At the DFT-r2SCAN level, LuScAs2 (space group R-3m) shows a shear modulus of 62 GPa and a Young's modulus of 151 GPa.
At the DFT-r2SCAN level, Li2Sb (space group P-62c) shows a shear modulus of 24.9 GPa, a Young's modulus of 59.4 GPa, a Poisson ratio of 0.19, a density of 3.80 g/cm³, a hydrostatic bulk modulus of 32.1 GPa and a universal anisotropy index of 0.93. In experiments on it, the density is 3.79 g/cm³ (Mg2Ga type, directly measured density).
At the DFT-r2SCAN level, SrMn2P2 (space group I4/mmm) shows a shear modulus of 29.1 GPa, a Young's modulus of 74.4 GPa, a Poisson ratio of 0.28, a density of 4.36 g/cm³, a hydrostatic bulk modulus of 54.9 GPa and a universal anisotropy index of 1.6.
According to DFT-r2SCAN, La2Cu3GaAl4 (space group P-4m2) has a shear modulus of 48.9 GPa, a Young's modulus of 124 GPa, a Poisson ratio of 0.27, a density of 5.64 g/cm³, a hydrostatic bulk modulus of 88.0 GPa and a universal anisotropy index of 0.35.
At the DFT-r2SCAN level, Ca8Ag2Ga (space group C2/m) shows a shear modulus of 10.7 GPa, a Young's modulus of 28.1 GPa, a Poisson ratio of 0.32, a density of 2.86 g/cm³, a hydrostatic bulk modulus of 25.4 GPa and a universal anisotropy index of 0.66.
At the DFT-r2SCAN level, monoclinic CuIr$_{2}$La$_{4}$ (space group C2/m) shows a shear modulus of 16.9 GPa, a Young's modulus of 45.7 GPa, a Poisson ratio of 0.35, a density of 8.21 g/cm³, a hydrostatic bulk modulus of 50.3 GPa and a universal anisotropy index of 0.29.
According to DFT-r2SCAN, La4AgIn12 (space group Im-3m) has a shear modulus of 32.5 GPa, a Young's modulus of 82.3 GPa, a Poisson ratio of 0.27, a density of 7.54 g/cm³, a hydrostatic bulk modulus of 58.6 GPa and a universal anisotropy index of 0.07.
At the DFT-r2SCAN level, tetragonal MgN$_{4}$Sc$_{4}$ (space group I4/m) shows a shear modulus of 119 GPa and a Young's modulus of 285 GPa.
At the DFT-r2SCAN level, monoclinic Na$_{2}$O$_{3}$Ti (space group C2/c) shows a shear modulus of 35.9 GPa, a Young's modulus of 93.2 GPa, a Poisson ratio of 0.30, a density of 2.96 g/cm³, a hydrostatic bulk modulus of 75.3 GPa and a universal anisotropy index of 2.1. Experimentally, Na2O3Ti (phase not stated) has a density of 3.19 g/cm³.
According to DFT-r2SCAN, tetragonal K$_{2}$O$_{7}$SrTa$_{2}$ (space group I4/mmm) has a shear modulus of 61 GPa and a Young's modulus of 155 GPa.
According to DFT-r2SCAN, orthorhombic chrome carbide (space group Cmcm) has a shear modulus of 150 GPa, a Young's modulus of 371 GPa, a Poisson ratio of 0.24, a density of 6.54 g/cm³, a hydrostatic bulk modulus of 236 GPa and a universal anisotropy index of 0.18. Experimentally, Cr3C2 (D5_10 type, Pnma) has a density of 6.7 g/cm³ (X-ray). Experimentally, Cr3C2 (Pnma) has a shear modulus of 182 GPa (polycrystal, ultrasonic interferometry) and a bulk modulus of 319 GPa (polycrystal, ultrasonic interferometry). Experimentally, Cr3C2 (orthorhombic, Pnma) has a Young's modulus of 380 GPa and a Poisson's ratio of 0.22.
According to DFT-r2SCAN, Hf4GaC2P (space group P-6m2) has a shear modulus of 117 GPa, a Young's modulus of 284 GPa, a Poisson ratio of 0.21, a density of 11.1 g/cm³, a hydrostatic bulk modulus of 166 GPa and a universal anisotropy index of 0.04.